Calculated properties

double perovskite Ba2MnWO6 (space group Fm-3m)
functional: hybrid DFT (HSE06)
remark: not the ground state
net magnetic moment: 0.5 μB/atom

tetragonal LiErO₂
functional: DFT (r2SCAN)
remark: 4f moments left out
net magnetic moment: 0.0 μB/atom

KPbMgCl₆ (space group #163)
functional: r²SCAN+rVV10
net magnetic moment: 0.0 μB/atom

RbKReF₆ (space group #163)
functional: DFT (r2SCAN)
net magnetic moment: 0.3 μB/atom

CeSb (space group #225)
functional: optPBE-vdW
net magnetic moment: 0.4 μB/atom
measured: saturation moment per atom = 1 μB (field-aligned paramagnetic phase above the 1/3 plateau, single crystal, SQUID magnetometry)

Cr₄Zr₃NbF₂₄ (space group #6)
functional: r²SCAN+U
net magnetic moment: 0.0 μB/atom

ScZr5N6 (space group C2/m)
functional: DFT (r2SCAN)
net magnetic moment: 0.0 μB/atom

Fe₂Co₃Pd₄ (space group #12)
functional: hybrid DFT (HSE06)
net magnetic moment: 1.5 μB/atom

Bi₃O₂(PO₄)₂ (space group #2)
functional: DFT (r2SCAN)
net magnetic moment: 0.1 μB/atom

Na₇CuMo₄O₁₆ (space group #10)
functional: DFT (r2SCAN)
net magnetic moment: 0.0 μB/atom

W₂SiO₆ (space group #14)
functional: DFT (r2SCAN)
net magnetic moment: 0.0 μB/atom

ZnGaAl (space group #156)
functional: DFT (r2SCAN)
net magnetic moment: 0.0 μB/atom

FeCo₂Ge (space group #123), (001) in-plane biaxial strain of -1.6%
functional: TM
net magnetic moment: 1.3 μB/atom
measured: unstrained FeCo2Ge (full-Heusler, Fm-3m): saturation moment per atom = 1.385 μB

TiTa3Mn8 (space group P3m1)
functional: DFT (r2SCAN)
net magnetic moment: 0.0 μB/atom

NiCu₁₅ (space group #187)
functional: DFT (r2SCAN)
net magnetic moment: 0.0 μB/atom

HfTi₂O₆ (space group #141)
functional: hybrid DFT (HSE06)
net magnetic moment: 0.0 μB/atom

Ca₂MoO₅ (space group #5)
functional: DFT (r2SCAN)
net magnetic moment: 0.0 μB/atom

Ca2HgO2(O2) (space group R-3m)
functional: DFT (r2SCAN)
net magnetic moment: 0.0 μB/atom

Hf₄ZrC₅ (space group #87)
functional: DFT (PBEsol)
net magnetic moment: 0.0 μB/atom

SnReS₄ (space group #12), at 2 gigapascals
functional: optB86b-vdW
net magnetic moment: 0.0 μB/atom

Nb₂MoCo (space group #225)
functional: DFT (r2SCAN)
net magnetic moment: 0.3 μB/atom

SnB3O6 (space group R3)
functional: DFT (r2SCAN)
net magnetic moment: 0.0 μB/atom

CaSnVF₆ (space group #163)
functional: r²SCAN+U
net magnetic moment: 0.3 μB/atom

ErAgS₂ (space group #109)
functional: HSE06+D3
remark: 4f moments left out
net magnetic moment: 0.0 μB/atom